Simulation summary

Q: What does HSE06 give for lutetium titanium niobium oxide (LuTiNbO6) (space group Cm)?
A: The V/N is 13 Å³/atom.

Q: What does r²SCAN+U give for NaCaFeF6 (space group P312)?
A: The V/N is 14 Å³/atom.

Task: estimate the r2SCAN result for OsThPN (space group P4/nmm) (non-spin-polarized).
Answer: V/N 17 Å³/atom

Q: What does r2SCAN give for strontium palladium germanide (SrPd2Ge2) (space group I4/mmm)?
A: The V/N is 20 Å³/atom.

Q: What does r2SCAN give for C15 Mg2La (space group Fd-3m)?
A: The V/N is 28 Å³/atom.
Measurements on Mg2La (Fd-3m) find a volume of 28.27 Å³/atom (diffraction).

Task: estimate the PBE result for δ-TiH2 (space group Fm-3m) (under 6 GPa pressure).
Answer: V/N 7 Å³/atom
As measured, TiH2 (Fm-3m) at ambient pressure has a volume of 7.42 Å³/atom (diffraction).

Task: estimate the PBE result for double perovskite TaInCa2O6.
Answer: V/N 13 Å³/atom

Task: estimate the r²SCAN+rVV10 result for rubidium cadmium bromide (RbCdBr3) (space group Pnma).
Answer: V/N 31 Å³/atom